Simulation summary

At the DFT (r2SCAN) level, Rh<sub>3</sub>In<sub>2</sub>O<sub>8</sub> (C2/m, #12) shows a μ<sub>0M</sub> of 0.075 T and a Fermi-level spin polarization of -98 %.
At the SevenNet-l3i5 (machine-learned potential) level, iron digermanide (P4<sub>2</sub>/mnm, #136) shows a lowest ω<sub>opt</sub>(Γ) (< 0 if imaginary) of 32.03 cm-1.
According to r²SCAN+rVV10, LiSc(CN2)2 (Pbcn) has a cell volume per atom of 11 A^3/atom.
At the DFT (r2SCAN) level, double perovskite CdBa<sub>2</sub>TeO<sub>6</sub> shows a cell volume per atom of 15 A^3/atom.
According to HSE06+D3, MgCaP<sub>2</sub>TeSe<sub>5</sub> (P1, #1) has a cell volume per atom of 27 A^3/atom.
At the r²SCAN+rVV10 level, InK<sub>3</sub>Cl<sub>6</sub> (P2<sub>1</sub>/c, #14) shows an elastic constant C<sub>44</sub> of 12.1 GPa, an elastic constant C<sub>55</sub> of 9.8 GPa, an elastic constant C<sub>66</sub> of 8.8 GPa, an elastic constant C<sub>15</sub> of -0.8 GPa, an elastic constant C<sub>25</sub> of -0.6 GPa and an elastic constant C<sub>35</sub> of 0.1 GPa.
According to r²SCAN+rVV10, amorphous Zr–Y–O (29.9 at.% Zr, 4.1 at.% Y and 66 at.% O) (remark: a learned potential made the glass) has an electronic dielectric constant of 4.75 and an ε(0) of 25.3.
At the DFT (r2SCAN) level, Ag<sub>2</sub>Pd<sub>5</sub>U (I4/mmm, #139) shows a ΔH<sub>f</sub> of -0.4 eV atom⁻¹.
As measured, Te (P3121) has a work function of 4.65 eV (photoelectric). At the r²SCAN+rVV10 level, tellurium(100) surface (C2/m, #12) (Te termination above Te and Te) shows a work function φ of 4.6 eV.
Experiment gives V4SrCs2O12 (P4/mmm) a volume of 18.41 Å³/atom (diffraction). According to DFT (r2SCAN), V<sub>4</sub>SrCs<sub>2</sub>O<sub>12</sub> (P4/mmm, #123) has a cell volume per atom of 19 A^3/atom.
According to r²SCAN+rVV10 with HSE06 band edges, Cu on Cd's site in zinc-blende CdTe (F-43m) (in the growth that favours it most) (remark: further charges may be stable) has a defect formation energy with E<sub>F</sub> halfway between the VBM and CBM of 0.30 eV.
At the DFT (r2SCAN) level, a sheet of SnGeS2Se2 (P21/m) (3 layers) shows a hole conductivity effective mass (directional harmonic mean) of 0.449 m_e.
According to DFT (r2SCAN), scandium arsenate (Cmcm, #63) has an energy above the convex hull of 38 meV/atom, a cohesive energy of 5.48 eV atom⁻¹ and a ρ of 3.99 g/cm³.
According to r²SCAN+rVV10, CdZn3Te4 (P-43m) has a d<sub>NN</sub>(Zn–Te) of 2.65 Å and a d<sub>NN</sub>(Cd–Te) of 2.79 Å.
In experiments on Cu2O (Pn-3m), the cohesive energy is 3.77 eV per atom (heats of formation). In experiments on Cu2O (cuprite, Pn-3m), the density is 6.1047 g/cm³ (X-ray). At the DFT (r2SCAN) level, dicopper oxide (Fd-3m, #227) shows an energy above the convex hull of 241 meV/atom, a cohesive energy of 3.82 eV atom⁻¹ and a ρ of 3.24 g/cm³.
At the r²SCAN with HSE06's opening level, the amorphous-SiO<sub>2</sub>/mostly crystalline HfO<sub>2</sub> interface with an oxide layer of Li and Sr in a 50:50 ratio (remark: a learned potential made the glass) shows a theoretical energy gap of the slab of 4.855 eV.
At the SevenNet-0 (machine-learned potential) level, SnHf<sub>2</sub>N (P6<sub>3</sub>/mmc, #194) (lattice parameters set to Hf<sub>2</sub>GeN values) shows a lowest ω<sub>opt</sub>(Γ) (< 0 if imaginary) of 52.32 cm-1.
At the r²SCAN with HSE06 band edges level, an Al<sub>Zr</sub> center in ordered Zr<sub>0.75</sub>Ti<sub>0.25</sub>O<sub>2</sub> (I-42m, #121) (Wyckoff 4d, x = 0, y = 0.5, z = 0.25, most favourable chemical potentials for this defect) (remark: further charges may be stable) shows a formation energy (charge +2, Fermi level at VBM) of 0.00 eV, a formation energy (charge +1, Fermi level at VBM) of 0.98 eV and a formation energy (charge -1, Fermi level at VBM) of 2.93 eV.
According to r²SCAN+SOC, Y4O4Te3 (Amm2) has a VB spin splitting of 4 meV, a valence-band spin-splitting strength α<sub>v</sub> of 0.13 eV Å, a SOC-induced conduction-band spin splitting of 0.00 meV and a SOC-induced spin-splitting parameter α (conduction band) of 0.10 eV Å.
According to hybrid DFT (HSE06), O on P's site in Ga3AlP4 (P-43m) has a luminescence peak if a centre of charge 0 captures a hole radiatively of 1.02 eV.
According to HSE06+SOC, electrons as charge carriers in ScZnF<sub>5</sub> (C2/c, #15) has a maximum S²σ/τ at 300 K of 3.5 ×10¹⁰ W/(m K² s), a maximum S²σ/τ at 600 K of 10 ×10¹⁰ W/(m K² s) and a maximum S²σ/τ at 900 K of 16 ×10¹⁰ W/(m K² s).
According to r²SCAN+rVV10, Ta<sub>2</sub>Rb<sub>3</sub>AsS<sub>11</sub> (Cc, #9) has an electron DOS mass m<sub>de</sub> of 3.5 m_e, a N<sub>C</sub> (300 K) of 1.6e+20 cm⁻³, a ΔE to next CB of 0.00 eV, a m<sub>h</sub>* of 7.1 m_e, a m*<sub>DOS</sub>,h of 8.9 m_e and a valence-band effective DOS at 300 K of 6.6e+20 cm⁻³.
Measurements on InSc3 (P63/mmc) find a density of 4.38 g/cm³ (hexagonal). According to DFT (r2SCAN), Ni3Sn-type InSc<sub>3</sub> has a ρ of 4.48 g/cm³, a decomposition energy (negative if stable) of -24 meV/atom, a cohesive energy of 4.00 eV atom⁻¹ and a total density of states (TDOS) at E<sub>F</sub> of 0.77 per eV per atom.
At the r²SCAN+rVV10 with HSE06 band edges level, a V<sub>Te</sub> center in molybdenum ditelluride (P-6m2, #187) (2g (0, 0, 0.4), in the defect's most favourable growth limit) shows a defect formation energy with E<sub>F</sub> halfway between the VBM and CBM of 2.50 eV.
At the DFT (r2SCAN) level, Au<sub>4</sub>Ag<sub>3</sub>Cu<sub>2</sub> (C2/m, #12) shows an absorptive part of the interband relative permittivity at 3 eV of 5.8 and an absorptive part of the interband relative permittivity at 5 eV of 4.5.
At the DFT (r2SCAN) level, InCuHf<sub>2</sub> (I4/mmm, #139) shows an absolute value of the nuclear quadrupole coupling constant of indium of 6.54 MHz and a highest In NQR frequency of 1.09 MHz.
At the r²SCAN+rVV10 level, Ag<sub>2</sub>K<sub>3</sub>Cl<sub>6</sub> (I4/mmm, #139) shows an average QTAIM atomic volume of K of 22.2 Å³, an average QTAIM atomic volume of Ag of 19.5 Å³ and an average QTAIM atomic volume of Cl of 32.6 Å³.
At the hybrid DFT (HSE06) level, CrYOTe<sub>2</sub> (C2/m, #12) shows a theoretical band gap E<sub>g</sub> of 0.0 eV.
At the hybrid DFT (HSE06) level, ordered Ta<sub>0.5</sub>Nb<sub>0.5</sub>W<sub>3</sub>(010) surface (Imm2, #44) (film 9.0 angstroms in thickness) shows a N(E) within ~0.2 eV of E<sub>F</sub> of 0.477 states/eV per atom.
At the derived from AMSET without the carriers' screening of phonons (r²SCAN's bands fitted to HSE06's, with spin-orbit coupling), and from the phonons' Boltzmann equation (r²SCAN) level, CdMg<sub>2</sub>O<sub>3</sub> (P-3m1, #164) shows a figure of merit zT at 900 K and optimal electron doping, with κ<sub>l</sub> scaled from its 300 K value of 0.053.
At the r²SCAN+rVV10 level, C<sub>28</sub>H<sub>22</sub>CuN<sub>4</sub>O<sub>6</sub> (P-1, #2) shows an electron effective mass along an axis tilted 26 degrees from [10−1] of 19 m_e and an electron effective mass along an axis tilted 11 degrees from [101] of 36 m_e.
According to DFT (r2SCAN), RhLa<sub>2</sub>N<sub>3</sub> (Immm, #71) has a resistivity at 300 K with current parallel to a of 120 micro-ohm cm, a ρ (I ∥ b) at 300 K of 6.4 micro-ohm cm and a c-axis resistivity at 300 K of 180 micro-ohm cm.